r²SCAN+SOC predicts that orthorhombic CuNi4Pt (Cmmm, orthorhombic) has a Pt orbital moment for magnetization along the c axis of 0.091 μ_B and a Pt orbital moment for magnetization along the a axis of 0.082 μ_B. r²SCAN+rVV10 predicts that tetragonal AgAlSiTe4 (I-4, tetragonal) (at 600 K) has a median MFP of heat-carrying phonons of 37 nm, a median v_g of heat-carrying phonons of 1.7 km/s and a median phonon lifetime (heat-carrying modes) of 19 ps. HSE06+SOC gives holes in the valence band of orthorhombic silver fluoroborate (Pnma, orthorhombic) (remark: The holes are so heavy that they may hop rather than move in bands, which the calculation assumes) a maximum power factor per unit relaxation time (PF/τ) at 300 K of 6.9 ×10¹⁰ W/(m K² s), a maximum power factor per unit relaxation time (PF/τ) at 600 K of 5.4 ×10¹⁰ W/(m K² s) and a maximum power factor per unit relaxation time (PF/τ) at 900 K of 4.3 ×10¹⁰ W/(m K² s). r²SCAN+rVV10 gives orthorhombic AuLa4Te3 (Cmmm, orthorhombic) a net magnetization of 0.08 μB per atom. r2SCAN gives the Mg–Ge complex (Mg_Zr–Ge_Zr) in baddeleyite (zirconium oxide) a complex binding energy for Ge_Zr^{0} + Mg_Zr^{2-} -> (Ge_Zr–Mg_Zr)^{2-} (energy released on pairing) of 0.21 eV and a complex binding energy for Ge_Zr^{2-} + Mg_Zr^{2-} -> (Ge_Zr–Mg_Zr)^{4-} (energy released on pairing) of -0.37 eV. r²SCAN+rVV10 predicts that monoclinic Ba12InC18H4 (C2/m, monoclinic) has a nearest-neighbour C–C distance of 1.31 Å, a distance between the nearest barium and carbon atoms of 2.79 Å, a distance between the nearest barium and hydrogen atoms of 2.96 Å and a distance between the nearest barium and indium atoms of 4.11 Å. PBEsol+SOC predicts that tetragonal CoLi2O2S2Sr2 (I4/mmm, tetragonal) has a net magnetization of 0.21 μB per atom. When InZr3 (Pm-3m) is measured, the volume is 22.18 Å³/atom (diffraction). r2SCAN gives tetragonal InZr3 (I4/mmm, tetragonal) an average volume per atom of 22.5 Å³/atom. r²SCAN+U shifted to the HSE06 gap predicts that triclinic Cr2KMnO8 (P-1, triclinic) has a static refractive index n(0) of 2.09, a clamped-ion dielectric permittivity ε(∞) of 4.38, a refractive index at a wavelength of 589 nm of 2.22, a long-wavelength Δn of 0.099, an optical birefringence at 589 nm of 0.173 and a direct absorption onset at α = 1 μm⁻¹ of 2.66 eV. r²SCAN+rVV10 gives the (001) orthorhombic CuLaSe3Sr surface (Cmcm, orthorhombic) (outermost layer a half-occupied layer of SrCuSe, subsurface Se) a theoretical energy gap at the surface of 0.99 eV. r2SCAN predicts that orthorhombic CuMgScSe3 (Cmcm, orthorhombic) has a distance to the convex hull of 109 meV per atom, an atomisation energy per atom of 4.12 eV atom⁻¹ and a D_calc of 5.06 g cm⁻³. r²SCAN+rVV10 with HSE06 band edges gives K substituting for Ba in rhombohedral Ba2SSe (R-3m, rhombohedral) (remark: further charges may be stable) a (-/0) charge transition level above the VBM of 0.44 eV and a (-/0) charge transition level below the CBM of 2.46 eV.